DFT results

compound, symmetry, system, expt., functional, result
L12 NaPb3, -, -, -, "PET-OMAD, quasi-harmonic to first order, at constant pressure (on a structure that the potential relaxed and DFT didn't)", MLIP-predicted specific heat at constant pressure at 300 K 104.8 J/(mol K)
orthorhombic B1 Co3, Pnma, -, "band gap = 0 eV (a metal, no gap), Sommerfeld coefficient = 21.148 mJ/(mol K²)", "PBEsol+DMFT at 600 K with a fixed double counting, paramagnetic", "DMFT bandgap Eg in the PM phase 0.0 eV; DFT+DMFT mass enhancement factor 1.9; electronic specific heat coefficient γ per formula unit from dynamical mean-field theory 40.6 mJ/(mol K²); largest instantaneous local magnetic moment along one axis from DMFT 1.53 Bohr magnetons; largest long-time local moment (z component, paramagnetic DMFT) 0.5 Bohr magnetons"
rhombohedral Al2 B2 Ca1 O7, R32, -, -, "PET-MAD, harmonic (on a structure that the potential relaxed and DFT didn't)", MLIP ratio of the top to the bottom of the first phonon gap (1 if gapless) 1.02; zero-point vibrational energy (ZPVE) from a machine-learning interatomic potential 100.2 meV/atom; MLIP vibrational entropy S_vib at 298 K 182 J/(mol K); harmonic phonon heat capacity at 298 K calculated with a machine-learned potential 185 J/(mol K)
tetragonal rutile SnO2, -, -, "linear thermal expansion coefficient = 3.53 10⁻⁶/K, linear thermal expansion coefficient = 4 10⁻⁶/K (rutile, in the basal plane), linear thermal expansion coefficient = 3.9 10⁻⁶/K (cassiterite, along c, 313 K), Grüneisen parameter = 0.88, heat capacity = 52.59 J/(mol K) (cassiterite, 298 K)", DFT-PBEsol, minimum optical phonon frequency ω_min at the Γ point (imaginary modes negative) 103.0 cm-1; αV/3 (300 K) 3.443 ppm/K; linear thermal expansion coefficient perpendicular to the c axis at 300 K 3.143 ppm/K; c-axis coefficient of thermal expansion (CTE) at 300 K 4.042 ppm/K; thermodynamic Grüneisen parameter γth at 300 K 0.752; Cp at 300 K 56.61 J/(mol K)
rock-salt NaBr, Fm-3m, -, "linear thermal expansion coefficient = 42 10⁻⁶/K (300 K), Grüneisen parameter = 1.697 (rock salt, 298 K), heat capacity = 51.89 J/(mol K) (B1, 298 K), standard entropy = 83.7 J/(mol K) (B1, 298 K)", DFT-PBEsol, αV/3 (300 K) 38.16 ppm/K; thermodynamic Grüneisen parameter γth at 300 K 1.634; Cp at 300 K 51.26 J/(mol K); standard entropy at 298.15 K 85.60 J/(mol K)
ThPd2Ge2, I4/mmm, element: Ge, -, "PBEsol, harmonic, at constant volume", harmonic lattice specific heat at 298 K computed with the PBEsol functional 119.5 J/(mol K)
CuAu-ordered GaAlAs2, P-4m2, -, -, PET-OMAD-S (machine-learned potential), minimum optical phonon frequency ω_min at the Γ point (imaginary modes negative) 78.61 cm-1; αV/3 (300 K) 4.869 ppm/K; thermodynamic Grüneisen parameter γth at 300 K 0.576; Cp at 300 K 91.28 J/(mol K); standard entropy at 298.15 K 124.56 J/(mol K)
Mo, Im-3m, -, "linear thermal expansion coefficient = 5.2 10⁻⁶/K (bcc, 295 K), Grüneisen parameter = 1.63 (298 K, heat capacity taken from Debye model, expansion and bulk modulus), heat capacity = 24.5 J/(mol K) (A2, 273 to 373 K), standard entropy = 6.83 cal/(mol K) (298 K, low-temperature calorimetry)", DFT-PBEsol, αV/3 (300 K) 4.982 ppm/K; thermodynamic Grüneisen parameter γth at 300 K 1.644; Cp at 300 K 23.79 J/(mol K); standard entropy at 298.15 K 28.79 J/(mol K)
SrZnSbF, P4/nmm, -, -, DFT-PBEsol, minimum optical phonon frequency ω_min at the Γ point (imaginary modes negative) 42.18 cm-1; αV/3 (300 K) 17.70 ppm/K; thermodynamic Grüneisen parameter γth at 300 K 1.409; Cp at 300 K 97.36 J/(mol K); standard entropy at 298.15 K 151.80 J/(mol K)
cubic Ag1 Al1 Zr1, F-43m, -, -, "PET-OMAD, quasi-harmonic to first order, at constant pressure (on a structure that the potential relaxed and DFT didn't)", MLIP-predicted specific heat at constant pressure at 300 K 70.8 J/(mol K)
tetragonal La1 O4 Sr1 Ti1, P4/nmm, -, -, PBEsol+DMFT at 600 K, "magnetic-ion character at the poorer band edge in DMFT, set to 0 if gapless or if a wide band determines the gap 0.0 %; electronic heat capacity coefficient by DMFT 21.0 mJ/(mol K²)"
hexagonal HfB2, -, at 2.5 GPa, "HfB2 (P6/mmm) at ambient pressure: linear thermal expansion coefficient = 5.3 10⁻⁶/K (ceramic, mean up to the given temperature), linear thermal expansion coefficient = 5.2 10⁻⁶/K (in the basal plane, 300 K, high-temperature X-ray powder diffraction), linear thermal expansion coefficient = 6 10⁻⁶/K (along c, 300 K, high-temperature X-ray powder diffraction), heat capacity = 11.89 cal/(mol K) (293 K)", PET-OMAD-S (machine-learned potential), minimum optical phonon frequency ω_min at the Γ point (imaginary modes negative) 422.8 cm-1; αV/3 (300 K) 5.363 ppm/K; linear thermal expansion coefficient perpendicular to the c axis at 300 K 3.392 ppm/K; c-axis coefficient of thermal expansion (CTE) at 300 K 9.305 ppm/K; thermodynamic Grüneisen parameter γth at 300 K 1.296; Cp at 300 K 50.19 J/(mol K)